DFT results

1. Fm-3m HfC(100) on P42/mnm RuIn3(100): r²SCAN+rVV10 minimum distance across the interface d$_{min}$ 2.12 Å, interfacial dipole -0.207 eV
2. A-type yttrium oxide, uniaxial strain ε = +2.25% along [1$\bar{1}$00]: DFT-LDA volume per atom 13 Å³ per atom; vs observed: unstrained Y2O3 (Ia-3): volume = 14.90 Å³/atom (295 K, diffraction)
3. TlBe$_2$F$_5$ in C2/c, electrons: HSE06 with spin–orbit coupling maximum power factor per unit relaxation time (PF/τ) at room temperature 4.0 ×10¹⁰ W/(m K² s), maximum power factor per unit relaxation time (PF/τ) at 600 K 10 ×10¹⁰ W/(m K² s)
4. T1-pentamolybdenum trisilicide: r2SCAN meta-GGA magnetic moment per atom 0.0 μB/atom
5. Ca$_4$Al$_3$CrSiBO$_{14}$ in P1: r²SCAN+U on-site magnetic moment m_Cr 1.47 μ_B
6. Mn$_3$Co in Pmmm: GGA-PBEsol (remark: doubtful) volume per atom 10 Å³ per atom
7. CrHfAsO$_6$(11$\bar{2}$0) surface in P$\bar{3}$1c: r²SCAN+U surface formation energy 1.5 J/m²
8. C$_{20}$H$_{28}$CuNa$_2$O$_{26}$ in C2/m: HSE06 hybrid DFT largest sphere-integrated Cu moment magnitude 0.82 μ_B
9. CoV$_5$O$_{12}$ in P1: r²SCAN+U stiffness coefficient c$_{44}$ 31.7 GPa, stiffness coefficient c$_{55}$ 35.8 GPa, stiffness coefficient c$_{66}$ 35.3 GPa, stiffness coefficient c$_{14}$ 0.5 GPa, stiffness coefficient c$_{15}$ -1.4 GPa, stiffness coefficient c$_{16}$ 0.7 GPa
10. MgSnO$_3$ (magnesium metastannate) in R3c: r2SCAN meta-GGA Fröhlich α (electrons) 1.32, electron polaron binding energy 103 meV, effective mass of the electron polaron 0.42 m_0, mean LO phonon frequency ω$_{LO}$ 77 meV
11. Cs$_2$Cu$_3$IrF$_{12}$ in R$\bar{3}$m: r2SCAN meta-GGA calculated band gap 0.4 eV
12. CrFeRh$_2$ in I$\bar{4}$m2: r2SCAN meta-GGA on-site magnetic moment m_Cr -3.04 μ_B, on-site magnetic moment m_Fe 3.20 μ_B